First-principles data

Ag<sub>3</sub>Ti<sub>3</sub>S<sub>8</sub> [R-3m, rhombohedral] | PBEsol+DMFT | electronic heat capacity coefficient γ 10.70 mJ/(mol K²)
Ga<sub>2</sub>ZnPd<sub>4</sub>Ni [P4/mmm, tetragonal] | r²SCAN | energy above hull 81 meV/atom | cohesive energy 4.02 eV/atom | states at Fermi level 0.42 per eV per atom | unenhanced Sommerfeld coefficient 7.84 mJ/(mol K²) | density 10.37 g/cm³
LaMnSi3 [Fmm2] | PBEsol+DMFT | electronic heat capacity coefficient γ 6.765 mJ/(mol K²)
KCu6Cl12 [R-3] | r2SCAN+U+rVV10 | energy above hull 28 meV/atom | states at Fermi level 0.49 per eV per atom | unenhanced Sommerfeld coefficient 21.8 mJ/(mol K²) | density 3.32 g/cm³
Ni<sub>3</sub>PtCo<sub>3</sub> [P6<sub>3</sub>/m, hexagonal] | PBEsol+DMFT | electronic heat capacity coefficient γ 126.98 mJ/(mol K²)
Cu<sub>5</sub>Cs<sub>2</sub>Se<sub>4</sub> [Cmcm, orthorhombic] | r²SCAN | energy above hull 12 meV/atom | cohesive energy 3.40 eV/atom | states at Fermi level 0.37 per eV per atom | unenhanced Sommerfeld coefficient 9.5 mJ/(mol K²) | density 5.80 g/cm³
GaCoMo<sub>4</sub>S<sub>8</sub> [F-43m, cubic] | PBEsol+DMFT | electronic heat capacity coefficient γ 59.29 mJ/(mol K²)
Al<sub>3</sub>RuLa [Pm-3m, cubic] | PBEsol+DMFT | electronic heat capacity coefficient γ 2.640 mJ/(mol K²)
ZnNaKO<sub>2</sub> [C2/c, monoclinic] | r²SCAN | vibrational entropy (50 K) 13.5 J/(mol K) | vibrational entropy (100 K) 42.0 J/(mol K) | vibrational entropy (200 K) 95.5 J/(mol K) | vibrational entropy (298 K) 136.0 J/(mol K) | vibrational entropy (600 K) 216.5 J/(mol K) | vibrational entropy (1000 K) 279.0 J/(mol K)
MnZrSi<sub>2</sub> [Immm, orthorhombic] | r²SCAN | energy above hull 8 meV/atom | cohesive energy 5.21 eV/atom | states at Fermi level 0.36 per eV per atom | unenhanced Sommerfeld coefficient 3.36 mJ/(mol K²) | density 5.67 g/cm³
C54 TiSi2 [Fddd] | r²SCAN | energy above hull 23 meV/atom | cohesive energy 5.20 eV/atom | states at Fermi level 0.35 per eV per atom | unenhanced Sommerfeld coefficient 2.49 mJ/(mol K²) | density 4.12 g/cm³ [measured: Sommerfeld coefficient 3.36 mJ/(mol K²) (from 1.6 to 22 K, from the heat capacity, on a single crystal), density 4.13 g/cm³ (orthorhombic, X-ray density)]
InIrZrMg [F-43m, cubic] | PBEsol | lowest optical phonon at the zone centre (negative if imaginary) 129.8 cm⁻¹ | mean electronic relative permittivity 20.35 | mean linear thermal expansion coefficient at 300 K 10.13 10⁻⁶/K | mean Grüneisen parameter at 300 K 1.962 | heat capacity at constant pressure at 300 K 95.00 J/(mol K) | entropy at 298.15 K 135.00 J/(mol K)
BiSO<sub>4</sub>F [C2/m, monoclinic] | r²SCAN | isochoric heat capacity (50 K) 37.8 J/(mol K) | isochoric heat capacity (100 K) 68.6 J/(mol K) | isochoric heat capacity (200 K) 102.9 J/(mol K) | isochoric heat capacity (298 K) 123.9 J/(mol K) | isochoric heat capacity (600 K) 154.0 J/(mol K) | isochoric heat capacity (1000 K) 165.9 J/(mol K)
Zn<sub>4</sub>PdMg<sub>5</sub> [P4/mmm, tetragonal] | r²SCAN | energy above hull 56 meV/atom | cohesive energy 2.07 eV/atom | states at Fermi level 0.28 per eV per atom | unenhanced Sommerfeld coefficient 6.6 mJ/(mol K²) | density 4.78 g/cm³
HgMoO4 [C2/c] | r²SCAN | vibrational entropy (50 K) 18.6 J/(mol K) | vibrational entropy (100 K) 49.8 J/(mol K) | vibrational entropy (200 K) 103.8 J/(mol K) | vibrational entropy (298 K) 145.2 J/(mol K) | vibrational entropy (600 K) 234.0 J/(mol K) | vibrational entropy (1000 K) 306.6 J/(mol K)
GaCdCuS<sub>3</sub> [Cm, monoclinic] | r2SCAN, harmonic | ratio of the lowest phonon gap's upper edge to its lower (1 if there is no gap) by r2SCAN 1.35 | zero-point energy by r2SCAN 37.0 meV per atom | vibrational entropy at 298 K by r2SCAN 193.8 J/(mol K)
Cu<sub>7</sub>In<sub>3</sub> with 8 of 28 Cu atoms replaced by Pd | r²SCAN (remark: it fails the test of stability) | volume change on forming from the elements -8.91 % | heat of formation -0.2093 eV/atom | energy above competing phases 0.0713 eV/atom
SnGa<sub>3</sub>Sr [Imm2, orthorhombic] | r²SCAN | energy above hull 58 meV/atom | cohesive energy 3.11 eV/atom | states at Fermi level 0.24 per eV per atom | unenhanced Sommerfeld coefficient 2.80 mJ/(mol K²) | density 5.80 g/cm³ | formation energy with spin-orbit coupling -0.392 eV/atom
hcp Ca [P63/mmc] | PBEsol | mean linear thermal expansion coefficient at 300 K 19.26 10⁻⁶/K | mean Grüneisen parameter at 300 K 1.018 | heat capacity at constant pressure at 300 K 25.66 J/(mol K) | entropy at 298.15 K 42.65 J/(mol K) [measured: Ca (Fm-3m): Grüneisen parameter 1.2; Ca (fcc, Fm-3m): heat capacity 25 J/(mol K); Ca (sII): standard entropy 41.6 J/(mol K) (298.15 K); Ca (α (A1), Fm-3m): linear thermal expansion coefficient 22 10⁻⁶/K (273 to 373 K)]
ordered Mg<sub>0.4</sub>Cd<sub>0.6</sub>Se [I-4m2, tetragonal] | r2SCAN, harmonic, at constant volume | harmonic heat capacity at 298 K by r2SCAN 47.2 J/(mol K)
Au<sub>2</sub>LaBa [P2<sub>1</sub>/m, monoclinic] | r²SCAN | energy above hull 43 meV/atom | cohesive energy 4.00 eV/atom | states at Fermi level 0.89 per eV per atom | unenhanced Sommerfeld coefficient 8.36 mJ/(mol K²) | density 9.24 g/cm³ | formation energy with spin-orbit coupling -0.814 eV/atom
FeTa<sub>5</sub> [P4/mmm, tetragonal] | PBEsol+DMFT | electronic heat capacity coefficient γ 15.330 mJ/(mol K²)
Sn<sub>2</sub>V<sub>3</sub>Nb<sub>3</sub> [Pmm2, orthorhombic] | r²SCAN | energy above hull 66 meV/atom | cohesive energy 5.10 eV/atom | states at Fermi level 0.94 per eV per atom | unenhanced Sommerfeld coefficient 17.76 mJ/(mol K²) | density 8.10 g/cm³ | formation energy with spin-orbit coupling -0.121 eV/atom
V<sub>3</sub>Se<sub>2</sub>Te<sub>4</sub> [P-6m2, hexagonal] | PBEsol+DMFT | electronic heat capacity coefficient γ 57.330 mJ/(mol K²)
V<sub>5</sub>Ge<sub>3</sub> [P6<sub>3</sub>/mcm, hexagonal], (0001) in-plane biaxial strain of +1.5% | PBEsol+DMFT | electronic heat capacity coefficient γ 29.288 mJ/(mol K²)
AuSc<sub>4</sub>S<sub>2</sub> [Cmcm, orthorhombic] | r²SCAN | energy above hull 12 meV/atom | cohesive energy 5.14 eV/atom | states at Fermi level 0.43 per eV per atom | unenhanced Sommerfeld coefficient 7.14 mJ/(mol K²) | density 5.30 g/cm³ | formation energy with spin-orbit coupling -1.522 eV/atom
beta-MoB [Cmcm], +1% biaxial strain in the (010) plane | PBEsol+DMFT | electronic heat capacity coefficient γ 2.406 mJ/(mol K²) [measured: unstrained MoB (phase not stated): Sommerfeld coefficient 2.32 mJ/(mol K²)]
rhombohedral FeBiO<sub>3</sub> | r2SCAN+U | isochoric heat capacity (50 K) 21.0 J/(mol K) | isochoric heat capacity (100 K) 47.0 J/(mol K) | isochoric heat capacity (200 K) 85.0 J/(mol K) | isochoric heat capacity (298 K) 102.5 J/(mol K) | isochoric heat capacity (600 K) 118.5 J/(mol K) | isochoric heat capacity (1000 K) 122.5 J/(mol K)
AlAg<sub>2</sub>S<sub>3</sub> [Imm2, orthorhombic] | r²SCAN | energy above hull 85 meV/atom | cohesive energy 3.59 eV/atom | states at Fermi level 0.48 per eV per atom | unenhanced Sommerfeld coefficient 6.78 mJ/(mol K²) | density 4.32 g/cm³
Co<sub>10</sub>Mg<sub>2</sub>As<sub>3</sub>P [C2, monoclinic] | PBEsol+DMFT | electronic heat capacity coefficient γ 103.07 mJ/(mol K²)
SnZn<sub>4</sub>Sr<sub>2</sub>Ge<sub>3</sub> [P-4m2, tetragonal] | r²SCAN | energy above hull 4 meV/atom | cohesive energy 2.85 eV/atom | states at Fermi level 0.16 per eV per atom | unenhanced Sommerfeld coefficient 3.8 mJ/(mol K²) | density 6.07 g/cm³ | formation energy with spin-orbit coupling -0.413 eV/atom
AuAgF<sub>4</sub> [Fddd, orthorhombic] | r²SCAN | isochoric heat capacity (50 K) 46.8 J/(mol K) | isochoric heat capacity (100 K) 81.6 J/(mol K) | isochoric heat capacity (200 K) 115.2 J/(mol K) | isochoric heat capacity (298 K) 130.2 J/(mol K) | isochoric heat capacity (600 K) 144.0 J/(mol K) | isochoric heat capacity (1000 K) 147.6 J/(mol K)